Computed values

Calculations on corundum-type Ga2O3 with HSE06 yield a calculated direct band gap of 4.87 eV and a calculated Eg (with SOC) of 4.62 eV. As measured, it has a smallest direct gap of 5.3 eV (α (corundum)) and a band gap of 5.1 eV (α, corundum).

With HSE06, we obtain for CaBi2O7B2 (Pnma, No. 62) a calculated direct band gap of 4.38 eV, a calculated Eg (with SOC) of 3.84 eV and a calculated min. direct gap (incl. SOC) of 3.84 eV.

With HISS, we obtain for pyrophanite (TiMnO3) (R-3, No. 148) (at the r2SCAN+U geometry) a calculated direct band gap of 4.41 eV.

With r2SCAN, we obtain for SnGa4Sb2Te (I-42m, No. 121) a calculated direct band gap of 0.37 eV.

Calculations on TiSr2S8O28 (P21/c, No. 14) with HSE06 yield a calculated direct band gap of 3.53 eV and a calculated Eg (with SOC) of 3.53 eV.

Calculations on Pm2RbF7 (Cmmm, No. 65) with HSE06 (remark: 4f levels left out) yield a calculated direct band gap of 8.36 eV.

With r2SCAN, we obtain for Sr2UN3 (Fddd) a calculated direct band gap of 0.72 eV and a calculated Eg (with SOC) of 0.60 eV.

Calculations on AlInCu2S4 (I-42m, No. 121) with HSE06 yield a calculated direct band gap of 1.76 eV and a calculated Eg (with SOC) of 1.73 eV.

Calculations on Ca(OH)2 (C2/c) with HSE06 yield a calculated direct band gap of 6.25 eV and a calculated Eg (with SOC) of 6.25 eV.

Calculations on CdSiO3 (P21/c) with HSE06 yield a calculated direct band gap of 4.49 eV. Experiment gives it a band gap of 5.1 eV (powder, 10 K, synchrotron UV-VUV luminescence excitation edge).

Calculations on LaBaF5 (P4/mmm, No. 123) with HSE06 yield a calculated direct band gap of 8.09 eV and a calculated Eg (with SOC) of 8.07 eV.

With r2SCAN+rVV10, we obtain for Cu3K2RbSb2 (R-3m, No. 166) a calculated direct band gap of 1.36 eV and a calculated Eg (with SOC) of 1.29 eV.

With HSE06, we obtain for Zn2Cr5P6O24 (P-1, No. 2) a calculated direct band gap of 2.29 eV.

Calculations on HgAgCl (Pmn21, No. 31) with HSE06 yield a calculated direct band gap of 0.71 eV, a calculated Eg (with SOC) of 0.22 eV and a calculated min. direct gap (incl. SOC) of 0.44 eV.

With r2SCAN0, we obtain for lacunar spinel GaV4Se8 (F-43m) a calculated direct band gap of 1.80 eV. When GaV4Se8 (F-43m) is measured, the band gap is 0.17 eV (cubic lacunar spinel, single crystal, 300 K, infrared reflectivity).

With HSE06, we obtain for TaCrLaO6 (P-31c, No. 163) a calculated direct band gap of 2.45 eV and a calculated Eg (with SOC) of 2.25 eV.

Calculations on ErPr3O6 (Ia-3, No. 206) with HSE06 (remark: 4f levels left out) yield a calculated direct band gap of 4.72 eV.

Calculations on C12H10Cl2N2O4Pd (P-1) with HSE06 yield a calculated direct band gap of 2.83 eV and a calculated Eg (with SOC) of 2.71 eV.

Calculations on Dy2Tc2O7 (Fd-3m) with HSE06 (remark: 4f levels left out) yield a calculated direct band gap of 2.90 eV.

Calculations on Al3LaCaO7 (P21, No. 4) with HSE06 yield a calculated direct band gap of 6.17 eV and a calculated Eg (with SOC) of 6.00 eV.

Calculations on VAlNaO4F (C2/c, No. 15) with HSE06 yield a calculated direct band gap of 4.96 eV.

Calculations on GaCu2TlS4 (I-42m, No. 121) with HSE06 yield a calculated direct band gap of 0.59 eV, a calculated Eg (with SOC) of 0.60 eV and a calculated min. direct gap (incl. SOC) of 0.60 eV.

With HSE06, we obtain for Zn2RbCsAs2 (P-3m1, No. 164) a calculated direct band gap of 1.11 eV and a calculated Eg (with SOC) of 1.03 eV.

Calculations on C12H10CdN6O3 (P-1, No. 2) with HSE06 yield a calculated direct band gap of 4.12 eV and a calculated Eg (with SOC) of 4.03 eV.

With HSE06, we obtain for SnSO4 (P-1, No. 2) a calculated direct band gap of 4.52 eV and a calculated Eg (with SOC) of 4.43 eV.

With HSE06, we obtain for W2ZnBa3O9 (C2, No. 5) a calculated direct band gap of 0.91 eV.

With HSE06, we obtain for CdZn3Te4 (P-43m) a calculated direct band gap of 2.04 eV and a calculated Eg (with SOC) of 1.74 eV.

With r2SCAN+rVV10, we obtain for Ce4N2Te3 (Pnma) a calculated direct band gap of 0.26 eV.

Calculations on C4H4BrKN2O3 (P21/c) with r2SCAN+rVV10 yield a calculated direct band gap of 3.63 eV.

Calculations on BaB2S4 (Cc, No. 9) with GW (G0W0@r2SCAN) yield a calculated direct band gap of 4.48 eV, a spectral weight of the quasiparticle peak at the VBM of 0.78, a quasiparticle renormalization factor Z at the CBM of 0.81, a calculated Eg (with SOC) of 4.39 eV and a calculated min. direct gap (incl. SOC) of 4.48 eV.

Calculations on Ca4PtO6 (R-3c) with HSE06 yield a calculated direct band gap of 4.20 eV, a calculated Eg (with SOC) of 4.15 eV and a calculated min. direct gap (incl. SOC) of 4.16 eV.

With HSE06, we obtain for C10H16Ag2I4N4 (P-1, No. 2) a calculated direct band gap of 3.93 eV, a calculated Eg (with SOC) of 3.59 eV and a calculated min. direct gap (incl. SOC) of 3.82 eV.